hcp Au, uniaxial [11-20] strain of +0.5% by OFR2 => cell volume per atom 17.2 A^3/atom [measured: unstrained Au (P63/mmc): volume 17.77 Å³/atom (diffraction)]
CuV4Te8 (F-43m) by r2SCAN+rVV10 => compression modulus 55 GPa
NiCuSb2 (P-3m1), +2% biaxial strain parallel to (11-20), zero out-of-plane strain by PBEsol => lowest zone-center optical phonon frequency (negative if imaginary) 103.4 1/cm
Y4Co2InGe4(010) surface (C2/m), terminated by Y4Co2InGe4 over Y4Co2InGe4 by r2SCAN => tensile surface stress τ averaged over in-plane directions 1.4 N/m
ordered Ba0.5Sr0.5F2 (R-3m) by r2SCAN with spin–orbit coupling => spin splitting of the valence band 0.00 meV, spin-splitting coefficient αVB 0.00 eV Å, SOC-induced conduction-band spin splitting 0.00 meV, spin-splitting coefficient αCB 0.00 eV Å
Nb3Mn2Ga3 (Immm) by r2SCAN => total magnetic moment per atom 0.00 μB per atom
L11 PdPt by r2SCAN => per-atom electron population of the occupied Pd(4d) states 9.2, EF-referenced center of mass of the occupied Pd 4d partial DOS -2.62 eV, per-atom electron population of the occupied Pt(5d) states 8.9, EF-referenced center of mass of the occupied Pt 5d partial DOS -3.27 eV
Cu2ZnIn2S5 (Cm) by PBEsol => formation energy from the elements -0.56 eV per atom